At the B1WC level, Ba3V2O8 (space group R-3m) (at 8 GPa) shows a computed bandgap energy of 5.37 eV. When Ba3V2O8 (R-3m) at ambient pressure is measured, the band gap is 3.8 eV (powder, diffuse reflectance).
At the r2SCAN+rVV10 level, Sr2CuZrSe5 (space group Cmc21) shows a computed bandgap energy of 0.00 eV.
At the HSE06 level, TaGeW2Si2 (space group Amm2) (at 15 GPa) shows a computed bandgap energy of 0.00 eV.
According to r2SCAN+U, K$_{4}$Ce$_{3}$VO$_{8}$ (space group R$\bar{3}$m, No. 166) has a computed bandgap energy of 0.00 eV.
At the BEEF-vdW level, TiMoS$_{3}$Se (space group P3m1, No. 156) (+0.75% uniaxial strain along [11-20]) shows a computed bandgap energy of 0.00 eV.
At the LDA level, YGa$_{3}$ (space group Pm$\bar{3}$m, No. 221) (-2% biaxial strain in the (001) plane) shows a computed bandgap energy of 0.00 eV.
According to HSE06, KNa$_{2}$SbBr$_{6}$ (space group R3, No. 146) has a computed bandgap energy of 3.99 eV.
According to r2SCAN0, Al$_{2}$SSe$_{2}$ (space group I4$_{1}$md, No. 109) has a computed bandgap energy of 4.53 eV.